Within r2SCAN+rVV10, La₃YSb₄ (space group Cmmm) is found to have a K0 of 59 GPa. Within LDA, TaRh₂ (space group I4₁/amd) (remark: doubtful: it includes the strain energy of another functional's geometry) is found to have a formation energy from the elements of -0.6 eV/atom. Within r2SCAN, Y₃NiSi₃ (space group Imm2) is found to have a N_4d(EF) of Y in states/(eV·Y atom) of 0.73, a N_3d(EF) of Ni in states/(eV·Ni atom) of 0.46 and a N_3p(EF) of Si in states/(eV·Si atom) of 0.22. MgCoPdO₄ (space group Imma) (at 300 K) was studied in r2SCAN+U, where its lattice thermal conductivity equals 24 W/(m K), its lattice thermal conductivity κ_pure of isotopically pure material equals 24 W/(m K), its phonon thermal conductivity κph in grains of size 100 nm equals 11 W/(m K), its phonon thermal diffusivity Dph equals 8.6 mm²/s, its constant-volume heat capacity equals 2.82 MJ/(m³ K) and its heat-capacity-weighted mean anharmonic linewidth relative to frequency (%) equals 0.96. A Si atom occupying a Ge lattice site (Si_{Ge}) (next to 3 Cu and 6 Sc) in ScCuGe (space group P31m) (1 in 9) was studied in r2SCAN, where its DOS within ~0.4 eV of EF equals 0.191 states/eV per atom. Within TASK, CaAlSiO₄F (space group C2/c) is found to have a calculated electronic band gap of 8.0 eV. CaYO₂(O₂) (space group Cm) was studied in HSE06, where its largest unsigned sphere-projected magnetic moment among oxygen sites equals 0.33 Bohr magnetons. La₆P₃SeS₂ (space group C2/m) was studied in r2SCAN+rVV10, where its mean atomic volume equals 27 Å³ per atom. When SnS (phase not stated) is measured, the band gap is 1.1 eV (indirect, bulk). SnS (tin monosulfide) (space group P2₁/m) was studied in GLLB-SC, where its calculated electronic band gap equals 0.7 eV. Within r2SCAN, TiCu₃Si₃ (space group P6/mmm) is found to have a crystallographic density Dx of 5.17 g/cm3, a signed distance to the hull of all other phases (positive above) of 187 meV per atom, a crystal binding energy relative to isolated atoms of 4.43 eV/atom and a total density of states (TDOS) at EF of 0.40 per eV per atom. Experimentally, Ni2ZrAl (Fm-3m) has a = 6.12 Å. Within r2SCAN, L21 Ni₂ZrAl is found to have a lattice parameter a of 6.083 angstrom. Ca3Mn2Ge3O12 (space group I41/a) (at 300 K) was studied in r2SCAN+U, where its lattice thermal conductivity equals 3.1 W/(m K), its lattice thermal conductivity κ_pure of isotopically pure material equals 3.1 W/(m K), its phonon thermal conductivity κph in grains of size 100 nm equals 2.4 W/(m K), its phonon thermal diffusivity Dph equals 1.2 mm²/s, its constant-volume heat capacity equals 2.65 MJ/(m³ K) and its heat-capacity-weighted mean anharmonic linewidth relative to frequency (%) equals 2.1. Holes in Ba₄In₆O₁₃ (space group Iba2) was studied in HSE06 with spin–orbit coupling, where its S (300 K, doping 1e+18 cm⁻³) equals 495 uV/K, its S (300 K, doping 1e+19 cm⁻³) equals 297 uV/K, its S (300 K, doping 1e+20 cm⁻³) equals 105 uV/K and its S (300 K, doping 1e+21 cm⁻³) equals 13 uV/K. Li₂Ta₂O₃F₆ (space group P3₁21) was studied in r2SCAN, where its CBM effective mass equals 2.40 mₑ. Pt₅Au (space group P-62m) was studied in WC, where its DOS within ~0.2 eV of EF equals 1.699 states/eV per atom. Within r2SCAN+U, PbCuF₄ (space group I4/mcm) is found to have a shortest Cu–F bond length of 1.90 angstrom and a shortest Pb–F bond length of 2.54 angstrom. Within r2SCAN with spin–orbit coupling, LaAlGe (lanthanum aluminum germanide) (space group I4₁md) (remark: The undoped crystal's own electrons and holes change the coefficient by 10 μV/K or more up to 10²⁰ per cm³ at 300 K, up to 10²¹ at 600 K and up to 10²¹ at 900 K, and the second set's often at heavier doping and lower temperature too. Those values, of which some even have their sign reversed, hang on the overlap, and on giving electrons and holes the same relaxation time. r2SCAN can close a real gap. HSE06 gives these bands no gap) is found to have an intrinsic electrical conductivity divided by the relaxation time at 300 K of 38 ×10¹⁸ per Ω m s, an intrinsic electrical conductivity divided by the relaxation time at 600 K of 54 ×10¹⁸ per Ω m s and an intrinsic electrical conductivity divided by the relaxation time at 900 K of 73 ×10¹⁸ per Ω m s. Within LDA, MgCo2 (space group Fd-3m) (spins up-up-down-down) is found to have a total magnetic moment per atom of 0.0 μ_B/atom. Within r2SCAN+U, Pu3O8 (space group Cmc21) is found to have a mean atomic volume of 15 Å³ per atom. Within r2SCAN, FeRh₂Zn (space group P4/mmm) is found to have an imaginary dielectric function ε2 (interband only) at 0.5 eV of 43, an imaginary dielectric function ε2 (interband only) at 0.75 eV of 42, an imaginary dielectric function ε2 (interband only) at 1 eV of 34, an imaginary dielectric function ε2 (interband only) at 1.25 eV of 39, an imaginary dielectric function ε2 (interband only) at 1.5 eV of 40 and an imaginary dielectric function ε2 (interband only) at 2 eV of 31. Within r2SCAN, Ba₂AcPuO₆ (space group P2₁/c) is found to have a magnitude of the Pu spin magnetic moment with spin-orbit coupling of 2.58 Bohr magnetons. HfRuP(10-10) surface (space group P-62m) (terminated by Ru over P) was studied in r2SCAN, where its E_vac − EF equals 4.0 eV. CaZn(SO₄)₂ (space group P-3) was studied in r2SCAN, where its energy offset between the first and second valence bands equals 0.00 eV. SmInTe₂ (space group R-3m) was studied in rMS-RPBEl (remark: doubtful: it includes the strain energy of another functional's geometry), where its formation energy from the elements equals -0.9 eV/atom. C₉H₈N₂O₇S (space group P-1) was studied in r2SCAN+rVV10, where its formation energy from the elements equals -0.4 eV/atom. LaMgAgIn (space group F-43m) was studied in r2SCAN, where its shear modulus G equals 20.3 GPa, its elastic modulus (E) equals 54.5 GPa, its Poisson's ratio equals 0.34, its crystallographic density Dx equals 6.42 g/cm3, its K equals 57.0 GPa and its universal anisotropy index A^U equals 0.37. VMoN₂ (space group P6₃/mmc) was studied in r2SCAN, where its Drude plasma energy ħΩ_p equals 3.69 eV, its root mean square (RMS) electron velocity on the Fermi surface equals 3.72 ×10⁵ m/s, its product of electrical resistivity ρ and carrier mean free path λ equals 14.4 ×10⁻¹⁶ Ω m², its lowest plasma frequency ωp equals 3.19 eV, its maximum plasma frequency equals 3.91 eV and its ρ0λ along the best axis equals 13.2 ×10⁻¹⁶ Ω m². Y₄GePSe₂ (space group P2/m) was studied in r2SCAN, where its imaginary dielectric function ε2 (interband only) at 0.5 eV equals 3.1, its imaginary dielectric function ε2 (interband only) at 0.75 eV equals 0.88, its imaginary dielectric function ε2 (interband only) at 1 eV equals 1.3, its imaginary dielectric function ε2 (interband only) at 1.25 eV equals 2.4, its imaginary dielectric function ε2 (interband only) at 1.5 eV equals 4.7 and its imaginary dielectric function ε2 (interband only) at 2 eV equals 7.7. Within r2SCAN, neutral antisite W on the Nb sublattice (W_{Nb}) in NbWRuCo₅ (space group Pmm2) (32-atom cell, from the pure elements) is found to have a defect formation enthalpy ΔHf of 0.6 eV. a cubic Ca(110)/monoclinic Al₂O₃(100) stack was studied in r2SCAN+rVV10, where its shortest film–substrate distance equals 2.47 angstrom and its interface dipole equals 0.58 eV. Within r2SCAN, C₃GeSi₆ (space group R3m) is found to have a softest optical mode frequency at q = 0 (negative if unstable) of 95.00 1/cm. Within r2SCAN+rVV10, Pm-3m YMg(110) on F-43m ScPdSb(100), fit 3 is found to have a shortest film–substrate distance of 2.61 angstrom and an interface dipole of -0.105 eV.